According to r²SCAN, BaMgBe2(BO3)2F2 (space group P-3c1) has a Mg quadrupolar coupling constant CQ (absolute value) of 4.11 MHz, a highest Mg NQR frequency of 1.23 MHz, a Vzz at the Be nucleus of 0.33 ×10²¹ V/m², a Be-site field-gradient asymmetry parameter of 0.00, a Be quadrupolar coupling constant CQ (absolute value) of 0.427 MHz and a highest Be NQR frequency of 0.214 MHz.

At the r²SCAN level, ZnCuTi6 (space group P4/mmm, No. 123) shows a Zn quadrupolar coupling constant CQ (absolute value) of 0.320 MHz and a highest Zn NQR frequency of 0.095 MHz.

According to r2SCAN+rVV10, BiLiO2 (space group Ibam, No. 72) has a Bi quadrupolar coupling constant CQ (absolute value) of 734 MHz and a highest Bi NQR frequency of 115 MHz.

At the r²SCAN level, MgHfTeO6 (space group P-31c) shows a Hf quadrupolar coupling constant CQ (absolute value) of 2008 MHz, a highest Hf NQR frequency of 430 MHz, a Vzz at the Te nucleus of 2.23 ×10²¹ V/m², a Te-site field-gradient asymmetry parameter of 0.00, a Vzz at the O nucleus of 10.6 ×10²¹ V/m² and an O-site field-gradient asymmetry parameter of 0.42.

According to r2SCAN+rVV10, C16H14Cl2N2O2 (space group P-1, No. 2) has a N quadrupolar coupling constant CQ (absolute value) of 3.91 MHz, a highest N NQR frequency of 3.58 MHz, a Vzz at the Cl nucleus of 35.0 ×10²¹ V/m², a Cl-site field-gradient asymmetry parameter of 0.07, a Cl quadrupolar coupling constant CQ (absolute value) of 69.1 MHz and a highest Cl NQR frequency of 34.6 MHz.

According to r2SCAN+U, Al2MnCa2Si4BO16 (space group P-1, No. 2) has a B quadrupolar coupling constant CQ (absolute value) of 0.591 MHz and a highest B NQR frequency of 0.324 MHz.

At the r²SCAN level, La4Ge3 (space group I-43d, No. 220) shows a Ge quadrupolar coupling constant CQ (absolute value) of 21.3 MHz and a highest Ge NQR frequency of 3.55 MHz.

At the r²SCAN level, AuSrBaGe3 (space group Fmmm, No. 69) shows a Sr quadrupolar coupling constant CQ (absolute value) of 3.07 MHz and a highest Sr NQR frequency of 0.512 MHz.

According to r²SCAN, Al4GaPd2 (space group R-3m, No. 166) has a Ga quadrupolar coupling constant CQ (absolute value) of 46.5 MHz and a highest Ga NQR frequency of 23.3 MHz.

According to r²SCAN, calcium chromate (CaCrO4) (space group Cmcm, No. 63) has a Cr quadrupolar coupling constant CQ (absolute value) of 2.21 MHz and a highest Cr NQR frequency of 1.19 MHz. Experiment gives CaCrO4 (I41/amd) a quadrupole coupling of 4.55 MHz (for Cr, for ⁵³Cr, at 295 K, by nuclear magnetic resonance).

According to r²SCAN, potassium hexafluorohafnate (K2HfF6) (space group C2/c, No. 15) has a Hf quadrupolar coupling constant CQ (absolute value) of 1926 MHz and a highest Hf NQR frequency of 375 MHz.

According to r²SCAN, Sr2Ir3PdSi4 (space group P-4m2) has a Pd quadrupolar coupling constant CQ (absolute value) of 132 MHz and a highest Pd NQR frequency of 39.6 MHz.

At the r²SCAN level, RuNaF6 (space group R-3, No. 148) shows a Ru quadrupolar coupling constant CQ (absolute value) of 4.96 MHz, a highest Ru NQR frequency of 1.49 MHz, a Vzz at the F nucleus of 14.1 ×10²¹ V/m² and a F-site field-gradient asymmetry parameter of 0.04.

At the r²SCAN level, IrCr2B2 (space group Immm, No. 71) shows a B quadrupolar coupling constant CQ (absolute value) of 0.941 MHz and a highest B NQR frequency of 0.471 MHz.

At the r²SCAN level, ZnIr3Hf4 (space group I4/mmm, No. 139) shows a Zn quadrupolar coupling constant CQ (absolute value) of 7.07 MHz and a highest Zn NQR frequency of 2.12 MHz.

At the r2SCAN+rVV10 level, BiLa3NSe (space group P21/m, No. 11) shows a N quadrupolar coupling constant CQ (absolute value) of 0.576 MHz, a highest N NQR frequency of 0.446 MHz, a Vzz at the Se nucleus of -1.01 ×10²¹ V/m² and a Se-site field-gradient asymmetry parameter of 0.77.